{"compound": "La2ZrO5", "space_group": "C2/c", "system": "(310) surface", "method": "r2SCAN", "surface ionisation energy [eV]": 5.65}
{"compound": "tetragonal CrMoO₄F", "space_group": "P4/nmm", "system": "(101)-oriented surface, outermost layer half a layer of O, subsurface half a layer of F, half a layer of O and Mo, from the bulk band edges", "method": "HSE06", "surface ionisation energy [eV]": 9.43}
{"compound": "LaFI2", "system": "sheet, two layers, parallel, I over I", "method": "r2SCAN+D3(BJ)", "ionisation energy [eV]": 6.77}
{"compound": "monoclinic LiSbBr₄", "space_group": "P2/m", "system": "(001)-oriented surface", "method": "r2SCAN+rVV10", "surface ionisation energy [eV]": 6.69}
{"compound": "tetragonal BiGa₂S₄", "space_group": "P4/nnc", "system": "(110)-oriented surface, outermost layer half a layer of Bi, subsurface S, from the bulk band edges", "method": "r2SCAN", "surface ionisation energy [eV]": 5.67}
{"compound": "pentahydroborite (CaB₂O(OH)₆·2H₂O)", "system": "(100)-oriented surface, outermost layer half a layer of H, subsurface O, H, half a layer of H and H, from the bulk band edges", "method": "r2SCAN+rVV10", "surface ionisation energy [eV]": 6.82}
{"compound": "orthorhombic MgZnO₂", "space_group": "Pna2₁", "system": "(120)-oriented surface", "method": "r2SCAN", "surface ionisation energy [eV]": 5.73}
{"compound": "monoclinic AuInI₄", "space_group": "P2₁/m", "system": "(001)-oriented surface", "method": "r2SCAN+rVV10", "surface ionisation energy [eV]": 6.01}
{"compound": "monoclinic Sn₂PtS₆", "space_group": "C2/m", "system": "two-dimensional structure, number of layers: 1", "method": "r2SCAN+D3(BJ)", "surface ionisation energy [eV]": 6.63}
{"compound": "Cd3S2Te", "space_group": "P3m1", "system": "(11-20) surface, 8.5 Å film", "method": "vdW-DF-cx", "surface ionisation energy [eV]": 5.60}
{"compound": "trigonal PbI₂", "space_group": "P3m1", "system": "two-dimensional structure, 4-layer stack", "method": "r2SCAN+rVV10", "surface ionisation energy [eV]": 6.42}
{"compound": "Na2Pd3O4", "space_group": "Immm", "system": "(011) surface, ending in Pd over O, from the bulk band edges", "method": "r2SCAN", "surface ionisation energy [eV]": 4.18}
{"compound": "VTe4", "space_group": "P4/mcc", "system": "(110) surface, ending in Te over Te and V, from the bulk band edges", "method": "r2SCAN+rVV10", "surface ionisation energy [eV]": 4.54}
{"compound": "monoclinic Y₂Hf₃N₆", "space_group": "C2/m", "system": "(131)-oriented surface", "method": "r2SCAN", "surface ionisation energy [eV]": 3.83}
{"compound": "orthorhombic BaLa₂S₄", "space_group": "Pnma", "system": "(001)-oriented surface, outermost layer S, subsurface S and Ba, from the bulk band edges", "method": "r2SCAN+rVV10", "surface ionisation energy [eV]": 6.07}
{"compound": "NiVO3", "space_group": "P-1", "system": "(001) surface, ending in Ni over 3 O, from the bulk band edges", "method": "HSE06", "surface ionisation energy [eV]": 5.36}
{"compound": "pseudowollastonite-type SrGeO₃", "system": "(101̄)-oriented surface, outermost layer O, subsurface Sr, from the bulk band edges", "method": "r2SCAN", "surface ionisation energy [eV]": 7.28}
{"compound": "monoclinic Sr₂InTaO₆", "space_group": "C2/m", "system": "(311̄)-oriented surface, outermost layer O, subsurface O and O, from the bulk band edges", "method": "r2SCAN", "surface ionisation energy [eV]": 6.78}
{"compound": "La2MnTiO6", "space_group": "P21/c", "system": "(111) surface", "method": "r2SCAN", "surface ionisation energy [eV]": 4.11}
{"compound": "hexagonal Zn₄InGaO₇", "space_group": "P6₃/mmc", "system": "(0001)-oriented surface, outermost layer half a layer of GaO, subsurface O, from the bulk band edges", "method": "r2SCAN", "surface ionisation energy [eV]": 6.27}
{"compound": "ZnSnP2", "space_group": "P-4m2", "system": "(110) surface, ending in half a plane of P over ZnSn, from the bulk band edges", "method": "r2SCAN", "surface ionisation energy [eV]": 5.43, "expt.": "ZnSnP2 (I-42d): surface ionisation energy 5.2 eV"}
{"compound": "BaSi2-type BaGe₂", "system": "(100)-oriented surface, outermost layer Ba, subsurface Ge, from the bulk band edges", "method": "r2SCAN", "surface ionisation energy [eV]": 2.79}
{"compound": "Tutton salt Cs₂Cr(SO₄)₂·6H₂O", "system": "(102̄)-oriented surface, outermost layer H, subsurface O, half a layer of H, half a layer of H, H and O, from the bulk band edges", "method": "r2SCAN+U", "surface ionisation energy [eV]": 3.48}
{"compound": "monazite-type LaAsO4", "space_group": "P21/c", "system": "(011) surface", "method": "r2SCAN", "surface ionisation energy [eV]": 7.40}